First-principles data

| formula | symmetry | case | method | remark | result | measured |
|---|---|---|---|---|---|---|
| Co9 Nb2 Zr1 | #166 | - | DFT (r2SCAN) | - | mean Bader charge (Zr) 1.64 e; mean Bader charge (Nb) 0.95 e; mean Bader charge (Co) -0.39 e | - |
| Cr1 Cs2 F6 | #139 | - | DFT (r2SCAN) | - | density 3.98 g/cm³; energy above competing phases -49 meV/atom; cohesive energy 4.15 eV/atom | - |
| Ge2 Si1 Sn1 | #25 | -2.4% [100] uniaxial strain | DFT (PBEsol) | - | volume 24.5 Å³ per atom | - |
| Co4 Fe1 Ga5 | #123 | - | DFT (r2SCAN) | metallic, and in good metals electrons carry most of the heat | bulk over shear modulus 1.88; longitudinal sound speed 5.57 km/s; transverse sound speed 3.11 km/s; mean sound speed 3.46 km/s; Debye temperature 451 K; minimum lattice thermal conductivity 1.3 W/(m K) | - |
| Nb2 O6 Sn1 | #146 | - | DFT (r2SCAN) | - | volume 13.9 Å³ per atom | Nb2 O6 Sn1 (C2/c): volume 12.87 Å³/atom (diffraction) |
| Al1 Cd1 Cu1 Te3 | #8 | magnesium-for-copper substitution (Mg_{Cu}), in the growth limit that most favours this defect | r²SCAN+rVV10 with HSE06 band edges | - | formation energy with Fermi level at valence band top (charge +1) -0.04 eV; formation energy with Fermi level at valence band top (charge 0) 1.46 eV; formation energy with Fermi level at valence band top (charge -1) 2.99 eV | - |
| Eu1 Rb1 S4 Si1 | #19 | - | r²SCAN+rVV10 | - | bulk over shear modulus 1.85; longitudinal sound speed 3.41 km/s; transverse sound speed 1.91 km/s; mean sound speed 2.13 km/s; Debye temperature 214 K; minimum lattice thermal conductivity 0.46 W/(m K) | - |
| BaMgF4 | Cmc21 | - | rev-vdW-DF2 | - | isotropic shear modulus 31.8 GPa; isotropic Young's modulus 80.9 GPa; isotropic Poisson's ratio 0.272; elastic constant C11 135 GPa; elastic constant C12 35.0 GPa; elastic constant C13 63.8 GPa | shear modulus 33.18 GPa (orthorhombic, 293 K, Hill average of single-crystal constants, ultrasonic pulse), Poisson's ratio 0.269 (orthorhombic, 293 K, Hill average of single-crystal constants, ultrasonic pulse) |
| O12 Sn1 V4 | #5 | Sn–V exchange defect, charge: 0 | DFT (r2SCAN) | - | energy to exchange two nearby atoms 1.83 eV | - |
| Ge2SeS3 | Cm | holes | HSE06+SOC | - | Seebeck coefficient at 300 K (doping 1e+18 per cm³) 666 μV/K; Seebeck coefficient at 300 K (doping 1e+19 per cm³) 468 μV/K; Seebeck coefficient at 300 K (doping 1e+20 per cm³) 276 μV/K; Seebeck coefficient at 300 K (doping 1e+21 per cm³) 111 μV/K | - |
| Mo1 N1 W1 | #12 | - | SevenNet-0 (machine-learned potential) | - | formation energy -0.23 eV per atom | - |
| alpha-Zn3V2O8 | - | hafnium-for-vanadium substitution (Hf_{V}), 1 in every 4 substituted | DFT (r2SCAN) | - | lattice constant a 6.072 Å; lattice constant b 11.76 Å; lattice constant c 8.326 Å; mean distance from the doped site to its 4 nearest neighbours 1.962 Å; change in volume per atom 3.234 % | - |